Simulation summary

At the r2SCAN+rVV10 level, PtTe (space group R-3m) shows an energy of formation of -0.37 eV per atom.
According to r2SCAN+U, MgCo2O3 (space group P-3m1) has a volume of 9.6 Å³ per atom.
In experiments on Nb3Sb (Pm-3n), the resistivity is 70 μΩ cm (single crystal, 295 K, spot-welded leads). At the r2SCAN level, Nb3Sb (space group Pm-3n, No. 223) (remark: doubtful) shows a resistivity at 300 K of 73.3 μΩ cm.
At the PBE level, Ac2Pt2Pb (space group P4/mbm, No. 127) shows a volume of 27.8 Å³ per atom.
As measured, ZrSi2 (Cmcm) has a formation enthalpy of -159 kJ/mol, or -0.549 eV/atom (C49, 298 K). At the r2SCAN level, ZrSi2 (space group Cmcm, No. 63) shows an energy of formation of -0.66 eV per atom.
At the HSE06 level, WS3 (space group P4/ncc, No. 130) (3 GPa) shows a calculated smallest direct gap of 1.529 eV.
At the r2SCAN level, CaCdSn (space group F-43m, No. 216) shows an energy of formation of -0.49 eV per atom.
In experiments on Ag (Fm-3m) at ambient pressure, the volume is 17.05 Å³/atom (293 K, diffraction). At the MEAM (force field) level, Ag (space group Fm-3m) (at 3 GPa) shows a volume of 16.5 Å³ per atom.
At the r2SCAN level, CsPdTlAs2 (space group Pmma) shows a net moment of 0.00 μB per atom.
At the r2SCAN level, milotaite (PdSbSe) shows an energy of formation of -0.44 eV per atom.
According to r2SCAN, Mg2Pt2Sn (space group P-3m1) has a redness a* less yellowness b* of 1.
Experiment gives CdSe (F-43m) a Young's modulus of 53 GPa (film, on GaSb (211)B substrate, nanoindentation). Experiment gives unstrained CdSe (P63mc) a shear modulus of 15.3 GPa and a Poisson's ratio of 0.37. At the PBEsol level, zinc-blende CdSe ((001) in-plane biaxial strain of -0.8%) shows a shear modulus (Hill average) of 15.19 GPa, a Young's modulus (Hill average) of 41.61 GPa, an energy relative to the unstrained cell of 0.522 meV/atom, a mean in-plane stress, positive in tension of -0.321 GPa and a Poisson's ratio (Hill average) of 0.370.
At the r2SCAN+rVV10 level, NaSn2As2 (space group R-3m, No. 166) shows a net moment of 0.00 μB per atom.
According to HSE06, Ca3PbF8 (space group Pm-3m, No. 221) has a calculated band gap of 6.46 eV.
At the PBE level, RuPtAgTi (space group F-43m, No. 216) shows a calculated band gap of 0.00 eV.
According to PBEsol, NiAs-type ScTe (space group P6_3/mmc, No. 194) has a volume of 24.6 Å³ per atom.